Simulation summary

YI3 (space group R-3) by r²SCAN+rVV10 => total magnetic moment per atom 0.00 μ_B/atom
white tin (tin), biaxially strained by +2.4% in the (001) plane by DFT (r2SCAN) => volume 28.2 Å³/atom; vs experiment: unstrained Sn (I41/amd): volume = 27.05 Å³/atom (diffraction)
LiNiSn (space group #194) by DFT (r2SCAN) => formation energy -0.21 eV per atom
Ca2Cu2In (space group P4/mbm) by DFT (r2SCAN) => bulk modulus B_0 48 GPa
Na₂O₆Si₂Zn (space group #43) by DFT (r2SCAN) => density 3.11 g/cc, decomposition energy (negative if stable) -3 meV per atom, cohesive energy E_c 5.27 eV per atom; vs experiment: density = 3.1 g/cm³ (zinc chkalovite)
monoclinic Cu₂S₃Si (space group #9) by a calculation of effective masses (r²SCAN on HSE06's structure, without spin-orbit coupling) => average effective mass of holes 1.50 mₑ, electron DOS mass 0.29 mₑ, effective electron mass m_n* in the direction of lowest mass 0.22 mₑ, largest principal value of the conduction-band effective mass tensor 0.38 mₑ, vertical energy gap from the conduction band edge to the next band up 0.67 eV, hole density-of-states effective mass 2.75 mₑ
zinc-blende AlP (space group F-43m) by PET-MAD-S 1.6 (machine-learned potential) => volume 20.5 Å³/atom
α-copper iodate by r²SCAN+rVV10 => maximum on-site magnetic moment 0.69 μB, saturation magnetic polarisation J_s 0.00 T, energy change from FM to the most stable non-FM ordering -2 meV per magnetic atom
Ca₂H₄Pd (space group #107) by DFT (r2SCAN) => volume 12.6 Å³/atom
NaSH (space group P63mc) by r²SCAN+rVV10 => density 1.43 g/cc, decomposition energy (negative if stable) 101 meV per atom, cohesive energy E_c 2.90 eV per atom; vs experiment: NaSH (R-3m): density = 1.79 g/cm³ (298 K)
CsK2BP2 (space group I4/mmm) by r²SCAN+rVV10 => density 2.34 g/cc, decomposition energy (negative if stable) 65 meV per atom, cohesive energy E_c 3.16 eV per atom
NiAs-type ZrTe (space group P63/mmc) by r²SCAN+rVV10 => mean absorption cross section per unit volume of a small sphere in water at wavelengths from 700 to 1350 nm 5.4 μm² per μm³, mean absorption cross section per unit volume of a small sphere in water at wavelengths from 400 to 700 nm 18.2 μm² per μm³
ordered Cd₀.₂₅Hg₀.₇₅Te (space group #215) by hybrid DFT (HSE06) => calculated VBM–CBM gap 0.26 eV
CrTaO4 (space group Cmmm) by DFT-PBE => density 7.43 g/cc, decomposition energy (negative if stable) 35 meV per atom, cohesive energy E_c 6.57 eV per atom
CsF₆IrMg (space group #74), gap: HSE06, wavelength: 589, thickness: 500 by r²SCAN with independent particles and HSE06's gap, at 589 nm => refractive index at 589 nm (for photon energies below the direct gap) 1.59, optical birefringence at λ = 589 nm (provided ħω is below the direct bandgap) 0.081
FeNiPt₂ (space group #123), palladium at the nickel position (PdNi), 1 out of 8 by DFT (LDA) (remark: not the ground state) => N(E) within ~0.4 eV of E_F 1.028 states/eV per atom, degree of spin polarisation around E_F -39.26 %, total spin moment per cell 35.99 μB, largest atomic spin magnetic moment 3.024 μB
NaNb₃O₉Zn (space group #9) by PBE0 => volume 12.2 Å³/atom
As₂Ge₃Te₃ (space group #160) by r²SCAN+D4 => formation energy 0.06 eV per atom
BiSb3Se2Te4 (space group Cm), sheet, 1 layer by MACE-MPA-0+D3(BJ) (machine-learned potential) => cleavage energy 0.44 J/m^2
MnO₃Tc (space group #148), double counting: following, kelvin: 600 by PBEsol+DMFT at 600 K => minimum of the magnetic-ion character at the VBM and at the CBM (DMFT, 0 if gapless or if the gap is set by a wide band) 68 %
Cl₄OsSc₄ (space group #15) by r²SCAN+rVV10 => volume 21.6 Å³/atom
Gd2CO (space group R-3m) by DFT-PBE => total magnetic moment per atom 3.50 μ_B/atom
Ba₄Mn₃MoO₁₂ (space group #160) by r²SCAN+U (remark: the magnetic order is undecided) => maximum on-site magnetic moment 3.94 μB, saturation magnetic polarisation J_s 0.21 T, energy change from FM to the most stable non-FM ordering -11 meV per magnetic atom
TaSiC2 (space group P-4m2) by rSCAN => N(E) within ~0.2 eV of E_F 0.499 states/eV per atom, ⟨v_F⟩ 4.102 10⁵ m/s